DFT results

Within r²SCAN, Cu2HfIn [Fm-3m] is found to have an electron-phonon interaction constant λel-ph of 0.30, a relative contribution of the three lowest phonon branches to λ of 52 %, a Tc of 0.00 K, an anisotropic Tc of 0.00 K, an electronic specific heat coefficient γ including electron-phonon enhancement of 3.7 mJ/(K² mol of formula units) and a spin-summed density of states at the Fermi energy of 0.30 per eV per atom.
Experiment gives SrBi3 (Pm-3m) a superconducting temperature of 5.62 K (L1_2). SrBi3 [Pm-3m] was studied in r²SCAN, where its electron-phonon interaction constant λel-ph equals 1.38, its relative contribution of the three lowest phonon branches to λ equals 59 %, its Tc equals 4.8 K, its anisotropic Tc equals 4.9 K, its Tc (McMillan) equals 4.6 K and its Tc^AD equals 5.1 K.
LaMg2Sb2 [P-3m1] was studied in PBEsol + SOC, where its electron-phonon interaction constant λel-ph equals 0.34, its relative contribution of the three lowest phonon branches to λ equals 47 %, its Tc equals 0.00 K, its anisotropic Tc equals 0.00 K, its electronic specific heat coefficient γ including electron-phonon enhancement equals 6.7 mJ/(K² mol of formula units) and its spin-summed density of states at the Fermi energy equals 0.43 per eV per atom.
Co2PdTe4 [Fd-3m] was studied in r²SCAN, where its electron-phonon interaction constant λel-ph equals 0.34, its relative contribution of the three lowest phonon branches to λ equals 23 %, its Tc equals 0.00 K, its anisotropic Tc equals 0.00 K, its electronic specific heat coefficient γ including electron-phonon enhancement equals 8.6 mJ/(K² mol of formula units) and its spin-summed density of states at the Fermi energy equals 0.39 per eV per atom.
As measured, Ta3Sn (Pm-3n) has a superconducting temperature of 8.35 K (A15, highly ordered). Within r²SCAN, A15 Ta3Sn is found to have an electron-phonon interaction constant λel-ph of 2.05, a relative contribution of the three lowest phonon branches to λ of 33 %, a Tc of 20 K, an anisotropic Tc of 20 K, a Tc (McMillan) of 17 K and a Tc^AD of 20 K.
Within r²SCAN, Er2Rh3Si [No. 166] is found to have an electron-phonon interaction constant λel-ph of 0.49, a relative contribution of the three lowest phonon branches to λ of 29 %, a superconducting transition temperature neglecting 4f magnetic moments of 0.85 K, a Tc (anisotropic gap, no 4f moments) of 1.1 K, a McMillan Tc neglecting 4f magnetic moments of 1.0 K and a Tc (Allen-Dynes, no 4f moments) of 1.0 K.
LaScNi2Si2 [No. 164] was studied in r²SCAN, where its electron-phonon interaction constant λel-ph equals 0.39, its relative contribution of the three lowest phonon branches to λ equals 37 %, its Tc equals 0.25 K, its anisotropic Tc equals 0.31 K, its Tc (McMillan) equals 0.28 K and its Tc^AD equals 0.29 K.
Fe11Si5 [No. 221] was studied in PBEsol, where its minority-spin electron-phonon coupling constant λ equals 0.10 and its λtr (minority spin) equals 0.12.
When BaNi2P2 (I4/mmm) is measured, the superconducting temperature is 3 K. BaNi2P2 [No. 139] was studied in r²SCAN, where its electron-phonon interaction constant λel-ph equals 0.65, its relative contribution of the three lowest phonon branches to λ equals 24 %, its Tc equals 3.4 K, its anisotropic Tc equals 3.7 K, its Tc (McMillan) equals 3.8 K and its Tc^AD equals 4.0 K.